| compound | symmetry | system | theory | remark | result | measured |
|---|---|---|---|---|---|---|
| CdPd3O4 | Pm-3n | - | r²SCAN + spin-orbit coupling | The undoped crystal's own electrons and holes change the coefficient by 10 μV/K or more up to 10²⁰ per cm³ at 300 K, up to 10²¹ at 600 K and up to 10²¹ at 900 K, and the second set's often at heavier doping and lower temperature too. Those values, of which some even have their sign reversed, hang on the overlap, and on giving electrons and holes the same relaxation time. r2SCAN can close a real gap | undoped Seebeck coefficient with scattering by density of states (300 K) 4 μV/K; undoped Seebeck coefficient with scattering by density of states (600 K) -43 μV/K; undoped Seebeck coefficient with scattering by density of states (900 K) -60 μV/K | - |
| NaSi | C2/c | Al_Si defect, site 8f at 0.1 0.46 0.86 | r²SCAN with HSE06 band edges | further charges may be stable | transition level above valence band (0/-1) 0.73 eV; transition level below conduction band (0/-1) 0.94 eV | - |
| CsGeBi | C222_1 | (111)-oriented surface | r²SCAN | - | surface energy 0.17 J/m2 | - |
| Pt2GaSn | P-6m2 | - | r²SCAN | - | mean Bader charge (Pt) -0.88 e; mean Bader charge (Ga) 0.77 e; mean Bader charge (Sn) 0.99 e | - |
| B1 PbS | - | on the r2SCAN+rVV10 structure | PBE0 | - | computed band gap 1.31 eV | band gap = 0.41 eV (direct) |
| D022 VPt3 | - | - | BEEF-vdW | - | formation energy -0.43 eV/atom | formation enthalpy = -110 kJ/mol (direct synthesis calorimetry at 1473 K) |
| V(110) on top of SrF2(111) | - | - | r²SCAN+rVV10 | this method failed a lab check: a work of adhesion's change between two substrates | work of separation 0.70 J/m²; work of adhesion (at most twice the metal's surface energy) 0.70 J/m²; contact angle 140 degrees | - |
| HfTa2Te6 | C2/m | - | r²SCAN+rVV10 | - | net spin moment (with spin-orbit coupling) 0.39 μB per formula unit | - |